r²SCAN run on BaAgIn2Ge [Imm2] finished: Ba 5d partial density of states at the Fermi level per eV per Ba atom = 0.32, Ag 4d partial density of states at the Fermi level per eV per Ag atom = 0.046, In 5s partial density of states at the Fermi level per eV per In atom = 0.042, In 5p partial density of states at the Fermi level per eV per In atom = 0.24, Ge 4s partial density of states at the Fermi level per eV per Ge atom = 0.027, Ge 4p partial density of states at the Fermi level per eV per Ge atom = 0.23
r2SCAN + spin-orbit coupling run on Na2CdSn [P63/mmc], conduction electrons (remark: The undoped crystal's own electrons and holes change the coefficient by 10 μV/K or more up to 10²⁰ per cm³ at 300 K, up to 10²⁰ at 600 K and up to 10²⁰ at 900 K, and the second set's often at heavier doping and lower temperature too. Those values, of which some even have their sign reversed, hang on the overlap, and on giving electrons and holes the same relaxation time. r2SCAN can close a real gap) finished: 900 K Seebeck coefficient when doped to 1e+18 carriers per cubic centimeter = 4 μV K⁻¹, 900 K Seebeck coefficient when doped to 1e+19 carriers per cubic centimeter = 1 μV K⁻¹, 900 K Seebeck coefficient when doped to 1e+20 carriers per cubic centimeter = -23 μV K⁻¹, 900 K Seebeck coefficient when doped to 1e+21 carriers per cubic centimeter = -84 μV K⁻¹
r²SCAN run on silver(I) sulfite [P21/c] finished: static dielectric constant = 9.5
SevenNet-l3i5 (machine-learned potential) run on V6N [P-31m] (remark: without LO-TO splitting) finished: highest optical phonon frequency at Γ = 444 cm-1
r²SCAN run on CaLaPd2Cu2 [P-3m1] (remark: metallic, and in good metals electrons carry most of the heat) finished: B/G = 3.01, longitudinal wave velocity = 3.86 km/s, v_t = 1.85 km/s, v_m = 2.08 km/s, Θ_D = 225 K, lower limit of lattice thermal conductivity = 0.56 W/(m·K)
r²SCAN run on NiAlON [P4/nmm] finished: mean atoms-in-molecules (AIM) charge on Ni = 0.82 e, mean atoms-in-molecules (AIM) charge on Al = 2.54 e, mean atoms-in-molecules (AIM) charge on O = -1.76 e, mean atoms-in-molecules (AIM) charge on N = -1.61 e
r²SCAN run on BaZr3O4F6 [Fm-3m] finished: electron band mass = 5.60 m0
r2SCAN+U run on Cs4MnW4Tc3O18F6 [P1] (remark: the magnetic order is undecided) finished: net magnetic moment μ = 0.28 μ_B/atom
r2SCAN+rVV10 run on V3Si(100) grown on RuTe2(100) (remark: this method failed a lab check: work of separation) finished: work of separation = 2.79 J/m^2
rVV10 run on PtTeI2 [P21/m] finished: directionally averaged hole effective mass (harmonic mean) = 0.865 m0, polycrystalline shear modulus in the Voigt-Reuss-Hill approximation = 8.49 GPa, modulus of elasticity (Hill average) = 22.33 GPa, ν_H = 0.315
AFQMC run on AlAsSiSe [P3m1] finished: E_coh = 3.970 eV per atom
GW (G0W0@r2SCAN) run on InGa3N4 [P-43m] finished: theoretical E_g = 2.29 eV [observed: InGa3N4 (alloy, P63mc): band gap = 2.55 eV (film, 105 nm, 295 K, optical transmission)]
r2SCAN+D3(BJ) run on WSCl4 [P-1], at 0.5 GPa finished: lowest zone-center optical phonon frequency (negative if imaginary) = 47.79 cm-1
r2SCAN+rVV10 run on C10H8Br2Fe [P21] finished: theoretical E_g = 3.07 eV
r²SCAN run on Ti3PtN [Pm-3m] finished: stiffness coefficient c11 = 413 GPa, stiffness coefficient c12 = 119 GPa, stiffness coefficient c44 = 94.7 GPa
r²SCAN run on Sr8Mn2PtN8 [C2/m] finished: mean atoms-in-molecules (AIM) basin volume for Sr = 18.7 Å3, mean atoms-in-molecules (AIM) basin volume for Mn = 14.8 Å3, mean atoms-in-molecules (AIM) basin volume for Pt = 35.9 Å3, mean atoms-in-molecules (AIM) basin volume for N = 17.9 Å3
r²SCAN run on Eu5Sn3S12 [Pmc21] finished: DOS(E_F) (with SOC) = 1.27 per eV per atom
r²SCAN run on LaPdSbO6 [P312] (remark: signs depend on the cell's orientation) finished: Pockels tensor component r22 (electronic part) = -1.56 pm/V, Pockels tensor component r41 (electronic part) = 0.00 pm/V
r²SCAN run on AgAu7Ga2Sb2 [I4/mmm] finished: Au–Ga nearest-neighbor distance = 2.47 Å, Au–Sb nearest-neighbor distance = 2.76 Å, Ag–Au nearest-neighbor distance = 2.83 Å
r²SCAN run on TaCuAl6 [P4/mmm], neutral O at an interstitial site, supercell of 32 atoms finished: average DOS within approximately ±0.4 eV of the Fermi level = 0.437 states/eV per atom
r2SCAN with HSE06's shift run on glassy germanium-antimony-tellurium-sulfur (6 at.% Ge, 50 at.% Sb, 28 at.% Te and 16 at.% S) (remark: a learned potential made the glass) finished: index of refraction at 1550 nm = 4.893
r2SCAN+rVV10 run on NbBS [P-3m1] finished: mean atoms-in-molecules (AIM) charge on Nb = 1.59 e, mean atoms-in-molecules (AIM) charge on B = -0.79 e, mean atoms-in-molecules (AIM) charge on S = -0.81 e
HSE06 run on ordered Hf0.5Zr0.5O2 [Pc], Si dopant on a Hf site next to a Sr dopant on a Hf site, ordered arrangement of the alloy atoms finished: metastable double acceptor level (−1/−2) above E_v = 1.34 eV, metastable double acceptor level (−1/−2) below E_c = 4.25 eV
MACE-MPA-0+D3(BJ) (machine-learned potential) run on calcium scandium oxide [I41/amd], Se dopant on an O site, substitution level 1/16 finished: substitutional energy = 4.32 eV
r2SCAN with HSE06 band edges run on IrMo/amorphous HfO2 gate stack (remark: a learned potential made the glass; doubtful) finished: φ_Bp = 3.637 eV
r2SCAN+rVV10 run on Li3NbTe4 [P-43m], (110) surface (remark: perhaps lowered by a distortion) finished: surface energy = 0.30 J/m^2
r²SCAN run on ScTaCoRu [F-43m] finished: mean atoms-in-molecules (AIM) charge on Sc = 1.53 e, mean atoms-in-molecules (AIM) charge on Ta = 0.94 e, mean atoms-in-molecules (AIM) charge on Co = -0.78 e, mean atoms-in-molecules (AIM) charge on Ru = -1.69 e
r2SCAN+rVV10 run on TlSeS [C2], (20-1) facet finished: surface energy = 0.32 J/m^2
r2SCAN+rVV10 run on R-3m PdCoO2(0001) on P63/mmc BN(0001) finished: minimum interfacial distance = 2.17 Å, interface dipole potential = 1.28 eV
r2SCAN+rVV10 run on monolayer GaTe in contact with Pt(110) finished: unrelaxed interfacial cleavage energy = 1.45 J/m^2, interfacial separation d_int = 2.31 Å, work function Φ of the contact = 5.29 eV, vacuum level shift on adding the 2D layer = -0.890 eV
r²SCAN run on Cu2HgSiSe3S [Cm], evaluated at temperature T = 300 K finished: lattice thermal conductivity (κ_l) along [100] = 1.4 W/(m·K), LTC along the b-axis = 1.3 W/(m·K), κ_lat (c axis) = 1.2 W/(m·K)
r2SCAN+rVV10 run on Sc2TeSe2 [Fddd] finished: crystallographic density D_x = 4.81 g cm⁻³, formation energy with respect to competing phases = 16 meV/atom, E_coh = 5.05 eV per atom